When Mo₃Ta₃W₂ in Immm is calculated with PET-OMat-S (machine-learned potential) (remark: without LO-TO splitting), the highest-frequency Γ mode without LO–TO splitting is 239 cm^-1.

We ran DFT (PBEsol) on AlCuRu₂ in R3̄m (on the lattice of Ru2NiCu) (remark: without LO-TO splitting) and found that its highest-frequency Γ mode without LO–TO splitting is 396 cm^-1.

When AsLaSSr in R3m is calculated with r2SCAN+rVV10 (remark: without LO-TO splitting), the highest-frequency Γ mode without LO–TO splitting is 213 cm^-1.

We ran DFT (r2SCAN) on HNaTe in P2₁/m (remark: without LO-TO splitting) and found that its highest-frequency Γ mode without LO–TO splitting is 2054 cm^-1.

We ran MACE-MPA-0 (machine-learned potential) on CuS in P6₃mc (remark: without LO-TO splitting) and found that its highest-frequency Γ mode without LO–TO splitting is 302 cm^-1. In the lab, CuS (hexagonal covellite, P63/mmc) shows a highest zone-centre phonon of 471 cm⁻¹ (film, Raman spectroscopy).

When CuFeGa₂Rh₄ in P4/mmm is calculated with PET-OMat-S (machine-learned potential) (remark: without LO-TO splitting), the highest-frequency Γ mode without LO–TO splitting is 249 cm^-1.

When H₃ISi in Cmc2₁ (at 4 GPa) is calculated with rVV10 (remark: without LO-TO splitting), the highest-frequency Γ mode without LO–TO splitting is 2262 cm^-1.

When S₆SeTa₂TeZr₂ in Cm is calculated with PET-OMAD-S (machine-learned potential) (remark: without LO-TO splitting), the highest-frequency Γ mode without LO–TO splitting is 340 cm^-1.

When HfO₃Sr in R3̄ is calculated with DFT (r2SCAN) (remark: without LO-TO splitting), the highest-frequency Γ mode without LO–TO splitting is 665 cm^-1.

We ran DFT (r2SCAN) on ordered Mg₀.₅Zn₁.₅Pt in P6/mmm (remark: without LO-TO splitting) and found that its highest-frequency Γ mode without LO–TO splitting is 289 cm^-1.

We ran DFT (PBEsol) on HfTiW6 in Cmmm (remark: without LO-TO splitting) and found that its highest-frequency Γ mode without LO–TO splitting is 293 cm^-1.

We ran SevenNet-0 (machine-learned potential) on Ag₃Al₅IrRu in Cm (remark: without LO-TO splitting) and found that its highest-frequency Γ mode without LO–TO splitting is 352 cm^-1.

We ran DFT (r2SCAN) on AgCu₂InSe₄ in I4̄2m (on the lattice of AgCd2InSe4) (remark: without LO-TO splitting) and found that its highest-frequency Γ mode without LO–TO splitting is 162 cm^-1.

When Bi₂HfRu₂Zr in P4̄m2 (on the lattice of HfZrRu2Sb2) is calculated with DFT (PBEsol) (remark: without LO-TO splitting), the highest-frequency Γ mode without LO–TO splitting is 211 cm^-1.

We ran DFT (r2SCAN) on Ba₂BiCd₆Sb in Amm2 (on the lattice of Ba2In6BiSb) (remark: without LO-TO splitting) and found that its highest-frequency Γ mode without LO–TO splitting is 123 cm^-1.

We ran DFT (r2SCAN) on Na2ZnSiS2Se2 in Fmm2 (-1.2% biaxial strain in the (010) plane) (remark: without LO-TO splitting) and found that its highest-frequency Γ mode without LO–TO splitting is 493 cm^-1.

We ran DFT (PBEsol) on ordered Sc₀.₇₅In₀.₂₅N in Pmmm (+2.4% biaxial strain in the (010) plane, other dimensions held) (remark: without LO-TO splitting) and found that its highest-frequency Γ mode without LO–TO splitting is 549 cm^-1.

We ran DFT (r2SCAN) on NiO₃Si in R3̄ (remark: without LO-TO splitting) and found that its highest-frequency Γ mode without LO–TO splitting is 790 cm^-1.

When Ba2AgAs in R-3m is calculated with PET-OMAD-S (machine-learned potential) (remark: without LO-TO splitting), the highest-frequency Γ mode without LO–TO splitting is 129 cm^-1.

When Ag₂F₈Ta in C2/m is calculated with r2SCAN+rVV10 (remark: has imaginary modes; without LO-TO splitting), the highest-frequency Γ mode without LO–TO splitting is 697 cm^-1.

When Au₂CaO₄ in I4₁/a is calculated with DFT (r2SCAN) (remark: without LO-TO splitting), the highest-frequency Γ mode without LO–TO splitting is 625 cm^-1.

When AsRhTh in F4̄3m is calculated with DFT (PBEsol) (remark: without LO-TO splitting), the highest-frequency Γ mode without LO–TO splitting is 164 cm^-1.

We ran DFT (PBEsol) on Al₂InLi₃Se₆ in I4̄ (remark: without LO-TO splitting) and found that its highest-frequency Γ mode without LO–TO splitting is 395 cm^-1.

When ordered AlP₀.₄As₀.₆ in I4̄m2 is calculated with DFT (PBEsol) (remark: without LO-TO splitting), the highest-frequency Γ mode without LO–TO splitting is 440 cm^-1.